crystal  symmetry  system  method  remark  result  expt.
Rh7La4Sb6  Im-3m, cubic  -  r2SCAN  -  colour CIELAB (L*) 72; colour CIELAB (a*) 7; colour CIELAB (b*) 1; colour CIELAB (C*) 7  -
RbNaHfCl6  P-31c  -  r²SCAN+rVV10  -  hole mass (in the ab plane) 26 m_e; hole mass (along c) 25 m_e  -
In4Pt2Hf5(2 1 0) surface  Pnma, orthorhombic  -  r2SCAN  -  surface energy 1.55 J/m²  -
Pt5Pd3Cr2  Pm, monoclinic  no spin  LDA  -  calculated band gap 0.00 eV  -
Pt2Ti3Si3  Cmcm, orthorhombic  -  r2SCAN  -  electrons per atom (filled shells, Ti 3d) 2.9; band centre from the Fermi level (filled shells, Ti 3d) -1.84 eV; electrons per atom (filled shells, Pt 5d) 9.0; band centre from the Fermi level (filled shells, Pt 5d) -4.76 eV; electrons per atom (filled shells, Si 3p) 3.1; band centre from the Fermi level (filled shells, Si 3p) -4.21 eV  -
ordered TlIn0.5Ga0.5Te2  P4/nbm, tetragonal  -  r²SCAN+rVV10  -  bulk modulus 28 GPa  -
GeV2I6  C2/m  -  r²SCAN+U+rVV10  -  formation energy -0.61 eV per atom  -
Nd2HfS5  Pnma  -  r2SCAN  -  formation energy -2.20 eV per atom  -
In2Ga3As3S3  Pmm2  holes  HSE06+SOC  -  highest power factor over relaxation time (with a coefficient of at least 100 microvolt per K, 600 K) 9.5 ×10¹⁰ W/(m K² s)  -
tetragonal SrWO4(101) deposited on cubic Ge(111), lattice match 3  -  -  r²SCAN+rVV10  -  work of separation 0.471 J/m²; shortest distance across 1.97 Å; interface dipole -1.46 eV  -
GaZn2AgS4  I-42m, tetragonal  at 600 K  r2SCAN  -  lattice thermal conductivity 2.0 W/(m K); isotopically pure lattice thermal conductivity 2.0 W/(m K); lattice thermal conductivity in 100 nm grains 1.4 W/(m K); lattice thermal diffusivity 1.0 mm²/s; isochoric heat capacity 1.97 MJ/(m³ K); heat capacity weighted anharmonic linewidth percent of frequency 4.1  -
CaMnO3 (calcium manganese oxide)  R-3, rhombohedral  -  r²SCAN+SOC  -  magnetic anisotropy constant 0.092 MJ/m³; magnetic anisotropy energy 0.033 meV per magnetic atom  -
Ti2HfN2  Immm, orthorhombic  -  HSE06  -  volume 12.2 Å³ per atom  -
Cu2Ca2Sr  Cmc2_1, orthorhombic  -  r²SCAN+rVV10  -  formation energy -0.05 eV per atom  -
HgCu2SiSe2S2  Fmm2, orthorhombic  CB electrons  HSE06+SOC  -  Seebeck coefficient at 600 K (doping 1e+18 per cm³) -372 μV/K; Seebeck coefficient at 600 K (doping 1e+19 per cm³) -189 μV/K; Seebeck coefficient at 600 K (doping 1e+20 per cm³) -88 μV/K  -
AuNiIrBa  R3m, rhombohedral  on the lattice of BaIrNiCu  r2SCAN  -  resistivity times mean free path, ρλ (in the basal plane) 17.36 10⁻¹⁶ Ω m²; resistivity times mean free path, ρλ (along c) 68.50 10⁻¹⁶ Ω m²  -
I4mm BaSrTi2O6(110) [perovskite (100)] on I4/mmm Sr3Ti2O7(001)  -  -  r²SCAN+rVV10 with HSE06 band edges  -  valence offset (film less substrate) 0.32 eV; conduction offset (film less substrate) 0.17 eV  -
CaCd2As2  P-3m1  -  r²SCAN+SOC  The undoped crystal's own electrons and holes change the coefficient by 10 μV/K or more up to 10¹⁸ per cm³ at 900 K, and the second set's often at heavier doping and lower temperature too. Those values hang on the gap, and on giving electrons and holes the same relaxation time. r2SCAN usually makes a gap too narrow. HSE06 gives these bands a gap of 0.87 eV  undoped conductivity over relaxation time (a, 600 K) 0.0044 ×10¹⁸ per Ω m s; undoped conductivity over relaxation time (a, 900 K) 0.081 ×10¹⁸ per Ω m s; undoped conductivity over relaxation time (c, 600 K) 0.0017 ×10¹⁸ per Ω m s; undoped conductivity over relaxation time (c, 900 K) 0.029 ×10¹⁸ per Ω m s  -
Ruddlesden-Popper dibarium stannate  I4/mmm, tetragonal  V(O), site 4e at 0 0 0.16, in the growth that favours it most  r²SCAN with HSE06 band edges  further charges may be stable  formation energy with Fermi level in mid gap 0.34 eV  -
ZnMg2O3  Cmc2_1, orthorhombic  Cl(O), site 4a at 0 0.33 0.89  r²SCAN with HSE06 band edges  -  transition level above valence band (+1/0) 4.19 eV; transition level below conduction band (+1/0) 0.11 eV  -
tetragonal Fe2B(101) deposited on cubic GeTe(110)  -  -  r²SCAN+rVV10  this method failed a lab check: work of separation  work of separation 1.98 J/m²  -
Pu2NaK3O9  P-3m1, trigonal  -  r2SCAN  -  distance to the next valence band of its spin 0.00 eV  -
Sn4Pt3PdS4  Pca2_1, orthorhombic  -  r²SCAN+rVV10  -  density 9.29 g/cm³; energy above competing phases 2 meV/atom; cohesive energy 4.73 eV/atom  -
ZnCo3Mn2  Cmmm, orthorhombic  -  r2SCAN  -  formation energy -0.05 eV per atom  -
ordered W0.875Mo0.125Se2  P-6m2, hexagonal  Nb(W), site 3k at 0.83 0.17 0.5, in the growth that favours it most  r²SCAN+rVV10 with HSE06 band edges  -  formation energy with Fermi level in mid gap -0.33 eV  -
SnIn2Zn2  P2/m, monoclinic  -  r2SCAN  -  states at the Fermi level 0.38 per eV per atom  -
arsenic impurity on the Si site at the 4H-SiC(0001)/Ti3SiC2(0001) interface  -  0.76×10¹⁴ per cm²  r2SCAN  carriers limit the shift; an idealized interface; this method failed its lab check on Si and Ge  shift of the electron barrier (doped less clean) -0.11 eV  -
Sr2Nb2O7 (strontium pyroniobate)  Cmc2_1, orthorhombic  -  PBE  -  volume 14.3 Å³ per atom  volume 13.58 Å³/atom (diffraction)
PtAsTe4  C2/m  -  r²SCAN+rVV10  -  bulk modulus 56 GPa  -
C4H4CdN10  Pbcn, orthorhombic  at 300 K  r²SCAN+rVV10  -  lattice thermal conductivity within one 100 nm grain (a) 1.4 W/(m K); lattice thermal conductivity within one 100 nm grain (c) 2.0 W/(m K)  -
ordered ZnTe0.5Se0.5  I-42d, tetragonal  -  r²SCAN+rVV10 and r²SCAN  -  largest shear thickness coupling k2 0.0 %; largest clamped film e31f 0.02 C/m²; largest harvesting figure 0 GPa  -
In3Pt2Y  P6/mmm, hexagonal  -  r2SCAN  -  states at the Fermi level 0.37 per eV per atom  -